DFT results

Crystal & Symmetry & Case & Functional & Remark & Result & observed \\
\hline
Na3MgRu2O6 & P-1 & - & DFT (r2SCAN) & - & E_hull 12 meV atom⁻¹; cohesive energy per atom 4.59 eV atom⁻¹; mass density 5.19 g/cm3 & - \\
Br₃ClCs₂Hg & Immm, orthorhombic & +0.5% biaxial strain in the (100) plane & DFT (r2SCAN) & - & static k value 10 & - \\
Sr2NiNbO6 & I4/m & - & r²SCAN+U & - & magnetic polarization J 0.097 T; spin polarization at the Fermi level 100 % & - \\
Cu₃O₄Sn & Pc, monoclinic & - & PBEsol+DMFT & - & largest paramagnetic-state d-shell local moment at long times 0.011 μ_B; largest instantaneous d-shell magnetic moment 0.266 μ_B; quasiparticle mass renormalisation 1.000 & - \\
La₄Pd₃Pt & Pmm2, orthorhombic & - & DFT (r2SCAN) & - & G-modulus 19.2 GPa; modulus of elasticity 53.1 GPa; Poisson's ratio ν 0.38; mass density 8.70 g/cm3; bulk modulus (K) 74.6 GPa; universal anisotropy index (5G_V/GR + KV/KR − 6) 0.59 & - \\
VGaS2 & R-3m & - & AM05 & - & DOS within ~0.2 eV of EF 0.507 states/eV per atom; mean magnitude of the group velocity on the Fermi surface 4.311 10⁵ m/s & - \\
GaH₈LiN₄ & P2₁, monoclinic & - & r²SCAN+rVV10 & - & N–H nearest-neighbor distance 1.01 angstrom; Ga–N nearest-neighbor distance 1.91 angstrom; Li–N nearest-neighbor distance 2.05 angstrom & - \\
Sc4Ti3O12 & P1 & at 300 K & DFT (r2SCAN) & - & lattice thermal conductivity κL of an individual 100 nm crystallite along the a axis 2.3 W m⁻¹ K⁻¹; b-axis lattice thermal conductivity of a single 100 nm grain 2.4 W m⁻¹ K⁻¹; κL ∥ c (within one 100 nm grain) 2.4 W m⁻¹ K⁻¹ & - \\
LiN₄Pu₂Sr & Cmcm, orthorhombic & - & DFT (r2SCAN) & - & Li–N nearest-neighbor distance 1.94 angstrom; Pu–N nearest-neighbor distance 2.20 angstrom; Sr–N nearest-neighbor distance 2.68 angstrom & - \\
InPt₈ & I4/mmm, tetragonal & - & DFT (r2SCAN) & metallic, and in good metals electrons carry most of the heat & Pugh ratio (K/G) 3.74; speed of sound (longitudinal) 4.14 km s⁻¹; shear wave velocity 1.84 km s⁻¹; average elastic wave velocity vm 2.07 km s⁻¹; θ_Debye 247 K; κ_min 0.69 W m⁻¹ K⁻¹ & - \\
As₄CoFe₃ & Pm, monoclinic & - & DFT (r2SCAN) & - & elastic modulus c46 1.5 GPa & - \\
TiFeSi & Pnma & (010) surface, 7.7 Å film & DFT (r2SCAN) & - & DOS within ~0.2 eV of EF 0.527 states/eV per atom; spin polarization near the Fermi level -26.62 %; maximum local spin moment 2.237 μ_B & - \\
B₂CrHf₂ & P4/mbm, tetragonal & - & DFT (r2SCAN) & - & mean Bader effective charge QB of Hf 1.54 e; mean Bader effective charge QB of Cr 0.03 e; mean Bader effective charge QB of B -1.56 e & - \\
SbSeTe & C2/m, monoclinic & - & HSE06 + spin-orbit coupling & - & Seebeck coefficient at zero doping and 300 K with 1/τ(E) ∝ DOS(E) -191 uV/K; Seebeck coefficient at zero doping and 600 K with 1/τ(E) ∝ DOS(E) -169 uV/K; Seebeck coefficient at zero doping and 900 K with 1/τ(E) ∝ DOS(E) -138 uV/K & - \\
benitoite-type BaO₉Si₄ & - & at 300 K & DFT (r2SCAN) & - & median speed of the phonons responsible for heat conduction along the hardest heat-flow direction 2.1 km s⁻¹; median lifetime of heat-carrying phonons along the direction of lowest thermal conductivity 4.2 ps & - \\
Ag₃La₄Pd & Pmm2, orthorhombic & +0.75% biaxial strain in the (001) plane & r²SCAN+SOC & - & calculated Eg 0.0 eV & - \\
Al₄Au₈Y & I4/mmm, tetragonal & - & DFT (r2SCAN) & - & L* (CIELAB colour) 85; a* (CIELAB colour) -1; CIELAB b* 5; C* (CIELAB color) 5 & - \\
Ag₃Ca₃Zn₂ & Cmcm, orthorhombic & - & DFT (r2SCAN) & - & spectral width of the indefinite-permittivity range 0.00 eV; absorptive part ε2 of the interband dielectric function averaged from 800 to 2500 nm 45 & - \\
I₆NbTl & R3, rhombohedral & (202̄5) slab & r²SCAN+rVV10 & - & specific surface energy 0.2 J m-2 & - \\
Cu₂MgSe₄Si & Pmn2₁, orthorhombic & -1% uniaxial strain along [010] & hybrid DFT (HSE06) & - & largest Se–ligand distance in the first coordination shell 2.612 angstrom & - \\
GeHf₃ & P4₂/n, tetragonal & (121) slab & r²SCAN+rVV10 & - & E_vac − EF 4.0 eV & - \\
B8 MgTe & - & vacancy on the Mg sublattice (V_Mg) & r²SCAN+rVV10 with HSE06 band edges & - & ZPL position for electron capture by a center of charge +2 0.88 eV; Franck-Condon shift dFC for capture of an electron by a center of charge +2 0.77 eV; mean phonon energy ħω for electron capture at q = +2 13 meV; lower bound on the electron–phonon coupling strength (Huang–Rhys S) for electron capture at defect charge +2 59.0; configuration-coordinate crossing-point barrier for electron capture by the +2 charge state 0.00 eV & - \\
Cs₂Hg₃Se₄ & Ibam, orthorhombic & - & r²SCAN+rVV10 & - & rms displacement of Cs along the a axis at 298 K 0.183 angstrom; rms displacement of Cs along the b axis at 298 K 0.148 angstrom; rms displacement of Cs along c at 298 K 0.175 angstrom; rms displacement of Hg along the a axis at 298 K 0.155 angstrom; rms displacement of Hg along the b axis at 298 K 0.205 angstrom; rms displacement of Hg along c at 298 K 0.162 angstrom & - \\
CuF₆Ir & C2/c, monoclinic & - & r²SCAN+U & - & volume per atom 12 Å^3/atom & - \\
InRh₃Sc₂ & R3̄m, rhombohedral & - & r²SCAN, from the Fermi surface & - & ⟨ħω_p⟩ 3.93 eV & - \\
AlGe₂Ni₂Si & P1, triclinic & - & DFT-PBEsol & - & calculated Eg 0.0 eV & - \\
clinosafflorite (As₂Co) & - & +1% uniaxial strain along [010] & DFT-PBEsol & - & volume per atom 15 Å^3/atom & unstrained As2Co (P21/c): volume 15.42 Å³/atom (diffraction) \\
Ir₃La₈STe₄ & R3̄m, rhombohedral & - & r²SCAN+rVV10 & - & imaginary dielectric function ε2 (interband only) at 0.5 eV 26; imaginary dielectric function ε2 (interband only) at 0.75 eV 11; imaginary dielectric function ε2 (interband only) at 1 eV 6.4; imaginary dielectric function ε2 (interband only) at 1.25 eV 4.9; imaginary dielectric function ε2 (interband only) at 1.5 eV 4.8; imaginary dielectric function ε2 (interband only) at 2 eV 4.2 & - \\
BeCa₂H₂MgSb₂ & P3m1, trigonal & 1 + 1 superlattice & TM & - & effective mass of electrons 0.36 mₑ & - \\
AgO₃Ta & R3̄c, rhombohedral & - & DFT (r2SCAN) & - & mean Bader effective charge QB of Ag 0.71 e; mean Bader effective charge QB of Ta 3.07 e; mean Bader effective charge QB of O -1.26 e & - \\
NiPd₉Pt₂ & P4/mmm, tetragonal & - & DFT (r2SCAN) & - & net magnetic moment μ 0.4 μ_B/atom & - \\
BaMoN₄Sr₂ & Pmn2₁, orthorhombic & - & DFT (r2SCAN) & - & E_hull 80 meV atom⁻¹; cohesive energy per atom 4.85 eV atom⁻¹; mass density 4.76 g/cm3 & - \\